Simulation summary

r2SCAN+rVV10 run on Ba2Se3 (space group I41md, tetragonal), Cl-on-Se substitution (Cl_{Se}) (5-fold site), 1 in every 18 substituted (remark: doubtful: it includes the strain energy of another functional's geometry) finished: energy of substitution = -1.50 eV
r2SCAN run on Ba2Cu2O3 (space group C2/m, monoclinic), (100) surface, O-terminated, with Ba beneath, from the bulk band edges finished: surface ionization potential (IP) = 3.53 eV
HSE06 run on FeS (space group P63/mmc, hexagonal) finished: bulk modulus K = 139 GPa; vs observed: FeS (troilite, P-62c): bulk modulus = 82 GPa (single crystal, diamond-anvil XRD)
r2SCAN+rVV10 run on K4P2S6 (space group P21/c, monoclinic) finished: first-neighbor distance r(P–S) = 2.01 Å, first-neighbor distance r(K–S) = 3.12 Å
r2SCAN run on Hf4NbN5 (space group I4/m, tetragonal) finished: density of states at the Fermi level = 0.22 per eV per atom
r2SCAN run on SrAg4In2Al (space group R-3m) finished: worst-axis ρ0λ = 46.0 ×10⁻¹⁶ Ω m²
r2SCAN+SOC run on Zr4PtAg (space group P4/mmm, tetragonal) finished: theoretical band gap = 0.00 eV
MGGAC run on La8SiSb5 (space group I-4) finished: electronic density of states near the Fermi level (within about 0.4 eV) = 0.882 states/eV per atom
r2SCAN run on β-ZnC2O4 finished: ⟨γ⟩_Wulff = 0.32 J/m2, percentage area of the main crystallographic form in the equilibrium habit = 43 %, flatness of the Wulff construction = 1.03, elongation of the equilibrium crystal habit = 4.08, sphericity of the equilibrium crystal shape = 0.73, energy of formation of a 5 nm nanocrystal = -1.302 eV atom⁻¹
HSE06 run on Rb2VMnF6 (space group Fm-3m) finished: min. optical phonon freq. at Γ (imag. as negative) = 91.82 cm⁻¹
LDA run on Al4N3P (space group Pm), +3% biaxial strain in the (001) plane finished: theoretical minimum direct band gap = 0.699 eV
r2SCAN+rVV10 run on K2PrBr5 (space group Pnma, orthorhombic) (remark: 4f levels left out) finished: hydrostatic pressure coefficient of the energy gap = -45.4 meV/GPa, theoretical ∂Eg/∂(ln V) = 0.93 eV, theoretical volume deformation potential of the minimum direct band gap = 0.14 eV, K = 20.5 GPa
r2SCAN run on Zr3O (space group R-3c, rhombohedral) finished: phonon contribution to the Helmholtz free energy (T = 50 K) = 43 meV atom⁻¹, phonon contribution to the Helmholtz free energy (T = 100 K) = 40 meV atom⁻¹, phonon contribution to the Helmholtz free energy (T = 200 K) = 27 meV atom⁻¹, phonon contribution to the Helmholtz free energy (T = 298 K) = 3 meV atom⁻¹, phonon contribution to the Helmholtz free energy (T = 600 K) = -110 meV atom⁻¹, phonon contribution to the Helmholtz free energy (T = 1000 K) = -317 meV atom⁻¹
r2SCAN run on NiCr2Se4 (space group C2/m, monoclinic) finished: bulk modulus K = 69 GPa
r2SCAN run on Sc4In3Ge (space group Pmm2, orthorhombic) finished: intraband plasma frequency = 3.15 eV, root-mean-square Fermi velocity = 3.26 ×10⁵ m/s, product of resistivity and mean free path = 16.9 ×10⁻¹⁶ Ω m², lowest Drude plasma frequency = 2.52 eV, plasma frequency along the direction where it is highest = 4.05 eV, product of bulk resistivity and mean free path (ρ0λ) along the optimal axis = 10.1 ×10⁻¹⁶ Ω m²
r2SCAN run on Ag3ZnAl3 (space group R3m) finished: reflectance (λ = 450 nm) = 74 %, reflectance (λ = 550 nm) = 73 %, reflectance (λ = 633 nm) = 73 %, reflectance (λ = 650 nm) = 73 %
r2SCAN run on CuCr2Te4 (space group Fd-3m, cubic) finished: G = 23 GPa, modulus of elasticity = 61 GPa
HSE06 run on TaPd2 (space group C2/m, monoclinic) finished: average volume per atom = 15.5 Å3/atom; vs observed: TaPd2 (Immm): volume = 15.36 Å³/atom (diffraction)
r2SCAN run on Zr2WAl3 (space group R-3m, rhombohedral) finished: interband contribution to ε2 at 3 eV = 16, interband contribution to ε2 at 5 eV = 7.6
r2SCAN+rVV10 with HSE06 band edges run on SrYAuSe3 (space group Pnma, orthorhombic), vacant Se site (Va_{Se}), Wyckoff 4c, x = 0.24, y = 0.25, z = 0.34 (remark: further charges may be stable) finished: (0/2-) transition level above the valence band = 1.68 eV, (0/2-) transition level below the conduction band = 0.36 eV
r2SCAN+rVV10 run on SrPbSe2 (space group P4/mmm, tetragonal) finished: 6s orbital population per Pb atom (occupied states) = 1.9, barycentre of the filled part of the Pb 6s band referenced to the valence band edge Ev = -7.39 eV, 6p orbital population per Pb atom (occupied states) = 1.7, 4p orbital population per Se atom (occupied states) = 5.0, barycentre of the filled part of the Se 4p band referenced to the valence band edge Ev = -2.05 eV
r2SCAN shifted to the HSE06 gap run on CaTiF6 (space group Fm-3m) finished: photon energy at which the direct absorption coefficient reaches 10 μm⁻¹ = 7.60 eV, α_dir(589 nm) = 0.00 per μm, ideal solar cell efficiency for a 0.5 μm thick absorber with direct absorption only = 0.0 %
r2SCAN run on Cd2ZnS3 (space group Imm2) finished: εs = 9.1
SOGGA run on Nb3Zr3VBi2 (space group P-62m, hexagonal) finished: ΔHf = -0.16 eV atom⁻¹